Simulation summary

| Formula | Space group | System | Method | Remark | Result | lab value |
|---|---|---|---|---|---|---|
| Rh2ZrSi | Cmcm | - | r²SCAN | - | elastic stiffness constant C11 248 GPa; elastic stiffness constant C12 183 GPa; elastic stiffness constant C13 195 GPa; elastic stiffness constant C22 324 GPa; elastic stiffness constant C23 99.8 GPa; elastic stiffness constant C33 372 GPa | - |
| AlSb(BO3)2 | R-3, rhombohedral | - | rev-vdW-DF2 | - | ΔH_f -2.4 eV/atom | - |
| CaGeS2 | Pmc21, orthorhombic | - | r²SCAN | - | NLO coefficient d_powder 42.7 pm/V; max. d_SHG (all polarizations parallel) 71.1 pm/V; Miller coefficient 0.066 pm/V | - |
| LaMoN3 | R3c, rhombohedral | 300 K | r²SCAN | - | upper cut-off frequency enclosing 50% of the integrated spectral thermal conductivity κ(ω) 68 cm^-1; upper cut-off frequency enclosing 90% of the integrated spectral thermal conductivity κ(ω) 319 cm^-1 | - |
| amorphous TiO2 | - | Ir on Ti's site, mean over sites | HSE | this method failed its lab check; a learned potential made the glass | triple acceptor level (-3/-2) above E_v 3.56 eV; triple acceptor level (-3/-2) below E_c 0.69 eV; transition level (-3/-1) above E_v 3.56 eV; transition level (-3/-1) below E_c 0.68 eV | - |
| K2UO4 | I4/mmm, tetragonal | potassium-site barium | r2SCAN with HSE06 band edges | further charges may be stable | donor level (0/+1) above E_v 2.84 eV; donor ionization energy (0/+1) 1.08 eV | - |
| Y3Cu2Ga7 | Cmmm | - | r²SCAN | - | Re(ε) at 633 nm -4.3; imaginary permittivity ε″ at 633 nm 19 | - |
| Na2Ca3B5O8(SO4)2(OH)2Cl | C2/c, monoclinic | - | r²SCAN | - | elastic stiffness constant C11 144 GPa; elastic stiffness constant C12 37.9 GPa; elastic stiffness constant C13 24.2 GPa; elastic stiffness constant C22 97.3 GPa; elastic stiffness constant C23 24.7 GPa; elastic stiffness constant C33 109 GPa | - |
| Fm-3m BaF2(111) on Fm-3m Ag(111) | - | - | r2SCAN+rVV10 | an idealized interface; this method failed its lab check | reciprocal of the relaxed-ion interface capacitance per unit area -0.6 m²/F; added EOT (electronic + ionic response) -0.2 Å | - |
| KInBr4 | Pnna, orthorhombic | - | HSE06+D3 | - | volume 34 Å³ per atom | volume 35.49 Å³/atom (diffraction) |
| FeV5(PO4)6 | P1, triclinic | - | r2SCAN+U | - | effective density of states in the valence band at room temperature 9.9e+20 cm⁻³; VB1–VB2 splitting in the spin channel of the VBM 0.06 eV; energy spacing ΔE between the α- and β-spin valence-band tops 0.08 eV | - |
| CuSiAsS | R3m, rhombohedral | - | r2SCAN + SOC | The undoped crystal's own electrons and holes change the coefficient by 10 μV/K or more up to 10¹⁹ per cm³ at 600 K and up to 10²⁰ at 900 K, and the second set's often at heavier doping and lower temperature too. Those values, of which some even have their sign reversed, hang on the gap, and on giving electrons and holes the same relaxation time. r2SCAN usually makes a gap too narrow. HSE06 gives these bands a gap of 0.99 eV | intrinsic carrier concentration at room temperature 1.7e+16 cm⁻³; intrinsic carrier concentration at 600 K 2.1e+18 cm⁻³; intrinsic carrier concentration at 900 K 1.5e+19 cm⁻³ | - |